First-principles data

When Al2CuIr (P4/mmm) is calculated with r²SCAN+SOC, the formation energy per atom is -0.62 eV/atom.
We ran DFT-r2SCAN on LaAu2Ge2 (I4/mmm) and found that its D_calc is 10.75 g/cm3, its E_coh per atom is 4.35 eV/atom and its electronic density of states at the Fermi level N(EF) is 0.27 per eV per atom.
Measurements on Al2GaN3 (alloy, P63mc) find a band gap of 4.87 eV (film, optical transmittance and reflectance). We ran GW (G0W0 from PBE) on Al2GaN3 (P3m1) and found that its computed band gap is 4.22 eV.
We ran DFT-r2SCAN on AlMnMgH6 (P4/nmm) and found that its mean atomic volume is 6.7 Å^3/atom.